Simulation summary

When La2MoO6 (I-42m) is measured, the volume is 14.85 Å³/atom (diffraction). We ran DFT-r2SCAN on La₂MoO₆ (P2₁/c) and found that its volume is 15.0 Å³ per atom. We ran PBEsol+D3 on Al₃As₂SbSe₃Zn₃ (Cm) and found that its volume is 23.0 Å³ per atom.